## Hg (rhombohedral, R-3m, hexagonal axes, 3 atoms per cell)
Experimental results
cell volume: 69 Å³

## BaTm6Ge7O24 (P21/m, Z = 2, 298 K, diffraction)
Experimental results
cell volume: 1060 Å³

## Ge5Bi2Te8 (trigonal, P-3m1, Z = 1)
Experimental results
cell volume: 434 Å³

## EuSF (PbClF type, P4/nmm, Z = 2)
Experimental results
cell volume: 101 Å³

## LiTmS2 (R-3m, hexagonal axes, Z = 3)
Experimental results
cell volume: 235 Å³

## LaAg (Pm-3m, Z = 1, diffraction)
Experimental results
cell volume: 53 Å³

## C5H8O4N4 (Cc, Z = 4, 293 K, diffraction)
Experimental results
cell volume: 803 Å³

## Li2SnF6 (α, Li2ZrF6 type, P-31m, Z = 1, low-temperature phase)
Experimental results
cell volume: 97 Å³